Calculated properties

- NaV3O6 in P-1, triclinic: r²SCAN+U volume 11.0 Å³ per atom
- NiTi2NbN5 in C2/m, monoclinic: r2SCAN meta-GGA volume 9.7 Å³ per atom
- Tm4N2S3 in C2/m: r2SCAN meta-GGA volume 20.1 Å³ per atom
- Ba2CaB18 in P4/mmm, tetragonal: r2SCAN meta-GGA volume 10.8 Å³ per atom
- NiCu3Ag2 in P-3m1: OFR2 volume 13.1 Å³ per atom
- Ti4AuIn3 in P4/mmm, tetragonal: r2SCAN meta-GGA volume 18.5 Å³ per atom
- aluminum orthoniobate in Cmmm, orthorhombic, -1.5% uniaxial strain along [100]: DFT-LDA volume 10.0 Å³ per atom
- Ru3CuGa4 in Pmmm, orthorhombic: r2SCAN meta-GGA volume 13.5 Å³ per atom
- NiCu in Pm-3m, cubic: PET-OMat-S (machine-learned potential) volume 11.2 Å³ per atom
- CdHg5S2Se2Te2 in C2, monoclinic: r2SCAN meta-GGA volume 30.2 Å³ per atom
- Mn2AlO6 in P42/mnm, tetragonal: r2SCAN meta-GGA volume 9.1 Å³ per atom
- Nb5Hg2Te2 in I4/mmm: r²SCAN+rVV10 volume 22.3 Å³ per atom
- KFe3Cl12 in R3c: r²SCAN+U+rVV10 volume 32.5 Å³ per atom
- Rb2PtClF3 in Amm2, orthorhombic: r2SCAN meta-GGA volume 22.5 Å³ per atom
- AuZrTe2 in Amm2: r²SCAN+rVV10 volume 24.4 Å³ per atom
- ordered Cd0.8Zn0.2S0.2Te0.8 in R3m, rhombohedral, -1% biaxial strain in the (11-20) plane: r2SCAN meta-GGA volume 31.5 Å³ per atom
- Pd2SnP in Pnma, orthorhombic: r2SCAN meta-GGA volume 17.8 Å³ per atom
- Hf3Cu2 in I4/mmm, tetragonal: r2SCAN meta-GGA volume 17.8 Å³ per atom
- MnMgGe in I4mm, tetragonal: DFT (PBEsol) volume 14.8 Å³ per atom [experiment: MnMgGe (P4/nmm): volume = 17.21 Å³/atom (diffraction)]
- SnSi3Ge6 in Cm: r2SCAN meta-GGA volume 23.0 Å³ per atom
- BaSbO3 in R-3: HSE06 hybrid DFT volume 15.2 Å³ per atom
- CoIn2SnBi in P3m1: r2SCAN meta-GGA volume 24.7 Å³ per atom
- Hf5TaRh4 in P4/mmm, tetragonal: r2SCAN meta-GGA volume 17.7 Å³ per atom
- nickel trialuminide in Pmmm, orthorhombic: r2SCAN meta-GGA volume 13.8 Å³ per atom
- Li2GaBS4 in I-4: r2SCAN meta-GGA volume 17.4 Å³ per atom
- CaAg5 in P6/mmm: r2SCAN meta-GGA volume 20.8 Å³ per atom
- Hf6Sb2As in P-62m, hexagonal: HISS+SOC volume 20.6 Å³ per atom
- Sc3PTe2 in C2/c: r2SCAN meta-GGA volume 23.2 Å³ per atom
- Co4Si3 in Cmcm, orthorhombic: r2SCAN meta-GGA volume 11.8 Å³ per atom
- AlB2-type plutonium diboride: DFT (PBEsol) (remark: not the ground state) volume 11.0 Å³ per atom [experiment: volume = 11.57 Å³/atom (diffraction)]
- MgCd4Zn2Te7 in Imm2: r2SCAN meta-GGA volume 33.0 Å³ per atom
- HfZr2ScGa4Sb4 in Imm2, orthorhombic: DFT (PBEsol) volume 21.1 Å³ per atom